melt-quenched amorphous In-Zn-O (cation ratio In:Zn = 86:14) by r²SCAN+rVV10 (remark: a learned potential made the glass) → minimum thermal conductivity at room temperature (Cahill-Pohl model) 0.87 W/mK, high-temperature limit of the Cahill-Pohl minimum thermal conductivity 0.96 W/mK, vL 4.87 km/s, transverse sound velocity 2.37 km/s
spinel titanium disulfide by DFT-LDA → ΔEf -1.58 eV atom⁻¹ [measured: TiS2 (P-3m1): formation enthalpy -426.9 kJ/mol (powder, combustion calorimetry)]
Cs4MnSe4 (Ccce) by r²SCAN+rVV10 → vibrational Helmholtz free energy at 50 K 14 meV atom⁻¹, vibrational Helmholtz free energy at 100 K 3 meV atom⁻¹, vibrational Helmholtz free energy at 200 K -33 meV atom⁻¹, vibrational Helmholtz free energy at 298 K -82 meV atom⁻¹, vibrational Helmholtz free energy at 600 K -274 meV atom⁻¹, vibrational Helmholtz free energy at 1000 K -590 meV atom⁻¹
C12H20Cl2ORuS (P-1, triclinic) by r²SCAN+rVV10 → 4d orbital population per Ru atom (occupied states) 6.8, occupied Ru 4d band centre relative to the VBM -1.82 eV, 1s orbital population per H atom (occupied states) 0.7, occupied H 1s band centre relative to the VBM -5.69 eV, 2p orbital population per C atom (occupied states) 3.0, occupied C 2p band centre relative to the VBM -5.44 eV
RbFeOsP2 (I-4m2, tetragonal) by r2SCAN meta-GGA → Vzz at the P nucleus -2.12 ×10²¹ V/m², asymmetry parameter of the electric field gradient at P 0.41
BaSrAg2P2 (P-3m1), electrons by r²SCAN + SOC (remark: The undoped crystal's own electrons and holes change the coefficient by 10 μV/K or more up to 10¹⁹ per cm³ at 600 K and up to 10²⁰ at 900 K, and the second set's often at heavier doping and lower temperature too. Those values, of which some even have their sign reversed, hang on the gap, and on giving electrons and holes the same relaxation time. r2SCAN usually makes a gap too narrow. HSE06 gives these bands a gap of 0.72 eV) → S (300 K, doping 1e+18 cm⁻³) -630 μV/K, S (300 K, doping 1e+19 cm⁻³) -433 μV/K, S (300 K, doping 1e+20 cm⁻³) -235 μV/K, S (300 K, doping 1e+21 cm⁻³) -59 μV/K
Ga3AlN4 (Pm) by r2SCAN meta-GGA → single-axis rms displacement u_rms (Ga, 0 K) 0.035 Å, single-axis rms displacement u_rms (Al, 0 K) 0.042 Å, single-axis rms displacement u_rms (N, 0 K) 0.048 Å
EuSn (Cmcm, orthorhombic) by r2SCAN meta-GGA → modulus of rigidity (G) 24.8 GPa, E-modulus 61.6 GPa, Poisson's ratio (μ) 0.24, calculated density 6.97 g/cc, modulus of hydrostatic compression 40.0 GPa, elastic anisotropy index Aᵁ 0.80
MnIn(BO3)2 (P-1, triclinic) by r²SCAN+U → stiffness matrix element C45 -1.4 GPa, stiffness matrix element C46 3.2 GPa, stiffness matrix element C56 -23.6 GPa
Ti4PdCu (I422, tetragonal) by EAM (force field) (remark: without LO-TO splitting) → ω_max(Γ) 303 cm⁻¹
As2O5(100) [P212121] with a VN(100) [Fm-3m] overlayer by r²SCAN+rVV10 → minimum distance across the interface d_min 1.58 Å, interface dipole -2.52 eV
In2V2O7 (C2/m, monoclinic) by r²SCAN+U (remark: the magnetic order is undecided) → maximum atomic magnetic moment μ_max 0.87 Bohr magnetons, saturation magnetic polarisation Js 0.16 T, energy change from FM to the most stable non-FM ordering 0.0 meV per magnetic atom